{"formula": "Lu₃InP (lutetium indium phosphide)", "sg": "Pm-3m", "xc": "DFT-PBEsol", "crystal density [g/cm3]": 8.732, "average nearest-neighbor distance ⟨dNN⟩ [angstrom]": 2.725, "lattice constant a [angstrom]": 5.034, "mean distance between the phosphorus site and the 6 closest atoms [angstrom]": 2.517}
{"formula": "KRh2Te2", "sg": "I4/mmm", "xc": "DFT-r2SCAN", "E_form [eV/atom]": -0.5}
{"formula": "Cs2KGaF6", "sg": "Fm-3m", "xc": "r2SCAN+rVV10", "net magnetic moment μ [μB per atom]": 0.0}
{"formula": "KBeAs (potassium beryllium arsenide)", "sg": "Pnma", "xc": "DFT-HSE06", "cell volume per atom [A^3/atom]": 25}
{"formula": "ZnMnSeS", "sg": "P3m1", "case": "-0.8% isotropic strain within the (0001) plane", "xc": "DFT-PBE", "lattice constant a [angstrom]": 3.978, "unit-cell parameter c [angstrom]": 26.53, "crystal density [g/cm3]": 4.226, "average nearest-neighbor distance ⟨dNN⟩ [angstrom]": 2.432, "shortest bond length from Zn to its first coordination sphere [angstrom]": 2.362, "d_max from Zn to its first coordination shell [angstrom]": 2.476}
{"formula": "BaCu₂Se₂ (barium copper selenide)", "sg": "I4/mmm", "xc": "DFT-PBEsol", "lowest zone-centre optic mode frequency (negative when imaginary) [cm^-1]": 52.80}
{"formula": "rock salt calcium oxide", "xc": "PET-OMAD-S (machine-learned potential)", "cell volume per atom [A^3/atom]": 14, "measured": "volume 13.92 Å³/atom (298 K, diffraction)"}
{"formula": "Ag2PdSn", "sg": "Pmmn", "case": "(100) surface, 4.6 Å film", "xc": "DFT (LDA)", "average nearest-neighbor distance ⟨dNN⟩ [angstrom]": 2.681, "distance between the top and bottom atomic planes of the slab [angstrom]": 2.512, "min. internuclear distance [angstrom]": 2.635}